First-principles data

r²SCAN run on orthorhombic RbCo₂Se₃ (space group Cmcm, orthorhombic), temperature: 300 K finished: median phonon group velocity (heat-carrying modes, κ_max direction) = 1.1 km s⁻¹, median lifetime of heat-carrying phonons along the direction of highest thermal conductivity = 2.0 ps
r2SCAN+rVV10 run on rhombohedral CaIn₂SnBr₆ (space group R3, rhombohedral) finished: cell volume per atom = 34.9 Å^3/atom
r²SCAN run on tetragonal Ca₄Ag₂N (space group I4₁/amd, tetragonal) finished: unscreened Drude ħω_p = 3.17 eV, lowest of the three principal unscreened plasma energies = 2.33 eV, energy of the lowest plasmon mode = 1.58 eV, optical transparency window width ΔE above the plasmon = 0.00 eV, αs (opaque sample) = 47 %, visible light transmittance of a 10 nm film = 36 %
r²SCAN run on NdCrOSe2 (space group C2/m), at 300 K finished: phonon frequency at which cumulative κ_lat reaches 50% of the total = 68 cm^-1, phonon frequency at which cumulative κ_lat reaches 90% of the total = 146 cm^-1
HSE06 run on monoclinic KThCl₅ (space group C2/c, monoclinic) finished: theoretical VBM–CBM gap = 5.89 eV
r2SCAN+rVV10 run on tetragonal SnSe₂ (space group I-42d, tetragonal) finished: enthalpy of formation = -0.38 eV atom⁻¹; vs observed: SnSe2 (P-3m1): formation enthalpy -124.7 kJ/mol (298 K)
r²SCAN run on amorphous O-Zr-Al (18.2 at.% Zr and 18.2 at.% Al, balance O), Fᵢ defect, avg. over sites (remark: the same calculation in HSE06 failed its lab check; a learned potential made the glass) finished: (0/-) thermodynamic transition level above the valence band edge = 0.34 eV
r2SCAN with spin–orbit coupling run on antiferroelectric PbZrO₃, hole carriers finished: max. power factor/τ (T = 300 K) = 11 ×10¹⁰ W/(m K² s), max. power factor/τ (T = 600 K) = 22 ×10¹⁰ W/(m K² s), max. power factor/τ (T = 900 K) = 28 ×10¹⁰ W/(m K² s)
r2SCAN+rVV10 run on orthorhombic K₂RaCl₄ (space group Cmcm, orthorhombic) finished: occupation n_3p per K atom = 6.0, normalized first moment of the occupied K 3p projected density of states about the VBM = -10.84 eV, occupation n_3p per Cl atom = 5.8, normalized first moment of the occupied Cl 3p projected density of states about the VBM = -0.73 eV
r2SCAN+rVV10 run on tetragonal Hg₃BeTe₄ (space group I-42m, tetragonal), temperature: 300 K finished: third-order anharmonic force in classically sampled thermal configurations as a percent of the harmonic force = 25, 4ph percentage of the scattering rate of heat-carrying modes = 39, 100 × κC/(κP + κC) = 15
r²SCAN run on trigonal Pd₂Ag₃Au (space group P-3m1, trigonal) finished: ρλ along the worst axis = 13.4 ×10⁻¹⁶ Ω m²
r²SCAN run on CsTiON (space group Pca21) finished: main component Vzz of the EFG tensor at Cs = 4.96 ×10²¹ V/m², η of the EFG at Cs = 0.61, absolute value of the nuclear quadrupole coupling constant of cesium = 0.411 MHz, highest NQR transition frequency for Cs = 0.085 MHz, main component Vzz of the EFG tensor at Ti = 2.99 ×10²¹ V/m², η of the EFG at Ti = 0.67
r2SCAN+rVV10 run on K3NbTe2S2 (space group Fmm2) finished: energy spacing of the two uppermost valence bands = 0.33 eV
r2SCAN+rVV10 run on Ca3PbSe4 (space group Pm-3m), (210) surface finished: γ_surf = 0.72 J/m^2
r2SCAN+rVV10 run on C10H12AgF3N2O2 (space group P-1) finished: cell volume per atom = 9.3 Å^3/atom
GAM run on hexagonal Mg₃Pt₃Zn₂ (space group P6₃/mcm, hexagonal), Ga_Zn defect, 1-in-8 replacement finished: DOS near EF (about ±0.4 eV) = 0.389 states/eV per atom
r2SCAN+rVV10 run on rhombohedral ordered Rb₀.₈Na₀.₂At (space group R-3m, rhombohedral) finished: formation energy relative to the convex hull = 12 meV/atom, mass density = 4.84 g/cm³, DFT+SOC formation energy = -1.340 eV atom⁻¹
HSE06 run on amorphous La2Si2O7, P on Si's site, mean over sites (remark: this method missed its lab check; a learned potential made the glass; only 2 of 6 sites gave a value) finished: vertical transition level (0 → +1) relative to the valence band maximum = 1.77 eV, vertical trap depth below the conduction band edge for q = 0 → +1 = 4.25 eV, vertical transition level (0 → -1) relative to the valence band maximum = 5.60 eV, vertical trap depth below the conduction band edge for q = 0 → -1 = 0.43 eV
r2SCAN+U run on Mg14TiVO16 (space group Pmmm) finished: formation energy relative to the convex hull = 49 meV/atom, mass density = 3.80 g/cm³
r²SCAN run on orthorhombic Zr₃Nb (space group Cmcm, orthorhombic) finished: unscreened Drude ħω_p = 3.26 eV, lowest of the three principal unscreened plasma energies = 2.96 eV, energy of the lowest plasmon mode = 9.69 eV, LSPR quality factor −ε′/ε″ (λ = 633 nm) = 0.24, αs (opaque sample) = 35 %, visible light transmittance of a 10 nm film = 18 %
r2SCAN+rVV10 run on rhombohedral K₂Ti(OH)₆ (space group R-3, rhombohedral) finished: elastic stiffness C11 = 62.3 GPa, elastic stiffness C12 = 30.9 GPa, elastic stiffness C13 = 9.8 GPa, elastic stiffness C33 = 41.5 GPa, elastic stiffness C44 = 5.5 GPa, elastic stiffness C14 = -4.0 GPa
r²SCAN run on monoclinic Ag₂HgGeTe₃S (space group Cm, monoclinic), (010) face finished: γ_surf = 0.31 J/m^2
HSEsol run on trippkeite CuAs₂O₄ finished: cell volume per atom = 14.6 Å^3/atom; vs observed: volume 14.69 Å³/atom (diffraction)
r2SCAN+rVV10 run on orthorhombic SrHgSnS₄ (space group Ama2, orthorhombic), 119Sn Mössbauer spectrum finished: Sn IS vs. CaSnO₃ or SnO₂ = 1.36 mm/s, nuclear quadrupole splitting of Sn = 0.71 mm/s, main component Vzz of the EFG tensor at Sn = -8.13 ×10²¹ V/m², η of the EFG at Sn = 0.54
derived from HSE06 and from r2SCAN's bands fitted to HSE06's (with spin-orbit coupling) run on B₂O₃-II, temperature: 300, bands: hse06, carriers: electrons, doping: 19 finished: theoretical electronic band gap Eg with SOC included = 10.63 eV; vs observed: B2O3 (phase not stated): band gap 9.0 eV
r2SCAN+rVV10 run on triclinic C₂₁H₁₃CdNO₄ (space group P-1, triclinic) finished: Pugh's ratio B/G = 2.53, longitudinal elastic wave velocity (vl) = 4.15 km s⁻¹, transverse acoustic velocity = 2.11 km s⁻¹, average elastic wave velocity vm = 2.37 km s⁻¹, TD = 325 K, lower limit of lattice thermal conductivity = 0.99 W/(m·K)
r²SCAN run on K2SrP2O6 (space group C2/m) finished: F_vib(50 K) = 72 meV/atom, F_vib(100 K) = 69 meV/atom, F_vib(200 K) = 57 meV/atom, F_vib(298 K) = 36 meV/atom, F_vib(600 K) = -62 meV/atom, F_vib(1000 K) = -246 meV/atom
r2SCAN with spin–orbit coupling run on Y2Co17 (space group R-3m) finished: spin magnetization = 1.40 T; vs observed: saturation magnetisation 1.26 T (Th2Zn17 type)
r²SCAN run on trigonal ZnS (space group P3m1, trigonal) finished: effective hole mass parallel to the ab plane = 1.0 m0, m*h,∥c = 1.9 m0; vs observed: ZnS (P63mc): hole mass 0.49 m_e (in the basal plane, top); ZnS (wurtzite, P63mc): hole mass 1.4 m_e (along c, A valence band)
r²SCAN run on hexagonal GdPdIn (space group P-62m, hexagonal) finished: magnetization M = 2.47 Bohr magnetons per atom
r2SCAN+rVV10 run on Immm Nb3B4(001) on Fm-3m Co2MnSi(110) finished: ideal work of separation (W_sep) = 4.00 J/m^2, shortest distance across the interface = 2.35 Å, junction contact potential = -0.97 eV
GW (G0W0 from r2SCAN) run on FeF3 (space group Pm-3m) finished: theoretical minimum direct band gap = 5.91 eV, theoretical electronic band gap Eg with SOC included = 5.88 eV, Z factor at the valence band edge = 0.73, renormalisation factor Z at the conduction-band minimum = 0.66